When cubic LiHfRh2 (space group Fm-3m) is calculated with DFT-PBEsol, the atomic volume is 14.6 Å^3/atom. We ran r²SCAN+rVV10 on orthorhombic LaIrSe2S (space group Pnma) and found that its atomic volume is 21.1 Å^3/atom. When hexagonal Ta2MoN3 (space group P-6) is calculated with DFT (r2SCAN), the elastic modulus C33 is 596.4 GPa, the elastic modulus C44 is 155.2 GPa, the direction-averaged ω_p is 4.074 eV, the ħω_p,ab is 4.162 eV, the Drude plasma energy ħω_p along the c axis is 3.893 eV and the ρ × λ (directional average) is 12.79 10⁻¹⁶ Ω m². When orthorhombic Rb2Au3 (space group Immm) is calculated with DFT (r2SCAN), the formation energy is -0.34 eV/atom. When CuC2S2 (space group P6/mmm) is calculated with r²SCAN+rVV10, the ρ is 3.28 g/cm³, the ΔE vs. competing phases is 182 meV/atom, the cohesive energy of the solid is 5.09 eV/atom and the DOS at E_F is 0.22 per eV per atom. We ran DFT (r2SCAN) on orthorhombic Ta3VN6 (space group Cmm2) and found that its maximum local magnetic moment is 0.84 μB, its magnetisation μ_0M is 0.00 T, its modulus of the electron spin polarization P(E_F) is 0.0 % and its energy of the lowest non-ferromagnetic order relative to the ferromagnetic state is -39 meV per magnetic atom. When hexagonal LiBa2AgAs2 (space group P-6m2) is calculated with r²SCAN+rVV10, the ρ is 5.50 g/cm³, the ΔE vs. competing phases is 1 meV/atom and the cohesive energy of the solid is 3.63 eV/atom. When TiTaRu2 (space group P4/mmm) is calculated with SevenNet-l3i5 (machine-learned potential), the atomic volume is 15.3 Å^3/atom. In experiments on RbH (Fm-3m), the volume is 27.50 Å³/atom (diffraction). When rock-salt RbH is calculated with DFT (LDA), the atomic volume is 24.2 Å^3/atom. When monoclinic Ac2Pt2In (space group C2/c) is calculated with DFT (r2SCAN), the ρ is 12.09 g/cm³, the ΔE vs. competing phases is 92 meV/atom, the cohesive energy of the solid is 5.21 eV/atom and the DOS at E_F is 0.53 per eV per atom. Experiment gives ZnS (P63mc) an electron mass of 0.28 m_e (experimental value quoted from Madelung's 1992 compilation). When wurtzite ZnS (space group P63mc) is calculated with DFT-PBEsol, the m_e* is 0.17 m_e. We ran hybrid DFT (HSE06) on Na2LiLuI6 (space group C2) and found that its computed E_g is 4.73 eV. When rhombohedral Rb4Fe3Cl12 (space group R-3m) is calculated with r²SCAN+U+rVV10, the maximum local magnetic moment is 4.00 μB, the magnetisation μ_0M is 0.00 T and the energy of the lowest non-ferromagnetic order relative to the ferromagnetic state is -6 meV per magnetic atom. We ran MEAM (force field) on wurtzite AlN (space group P63mc) (uniaxial strain ε = +0.75% along [11-20]) and found that its strain energy is 0.326 meV/atom and its axial stress under uniaxial loading (tensile positive) is 1.312 GPa. We ran r²SCAN+rVV10 on monoclinic Au2ReBr6 (space group C2/m) and found that its ρ is 6.75 g/cm³, its ΔE vs. competing phases is 60 meV/atom and its cohesive energy of the solid is 2.94 eV/atom. We ran DFT-PBE on tetragonal Pb2InAsO6 (space group P4/mmm) (using the Pb2InNbO6 cell parameters) and found that its computed E_g is 0.00 eV.